{"formula": "NSbSr₄Te", "sg": "Cmcm, no. 63", "xc": "r2SCAN+SOC", "r2SCAN+SOC band gap [eV]": 0.69}
{"formula": "Cl₆NaRb₂Y", "sg": "P2₁/c, no. 14", "xc": "r2SCAN+SOC", "r2SCAN+SOC band gap [eV]": 5.80}
{"formula": "ammonium dithiocarbamate", "sg": "Pca2₁, no. 29", "xc": "r2SCAN+SOC", "r2SCAN+SOC band gap [eV]": 2.90}
{"formula": "Ca₂N₈Si₅", "sg": "P2₁, no. 4", "measured": "Ca2N8Si5 (monoclinic, Cc): band gap 4.96 eV (powder, diffuse reflection spectroscopy)", "xc": "r2SCAN+SOC", "r2SCAN+SOC band gap [eV]": 3.77}
{"formula": "vanadium oxytrifluoride", "sg": "Cmc2₁, no. 36", "xc": "r2SCAN+SOC", "r2SCAN+SOC band gap [eV]": 3.63}
{"formula": "γ-yttrium disilicate", "xc": "r2SCAN+SOC", "r2SCAN+SOC band gap [eV]": 5.62}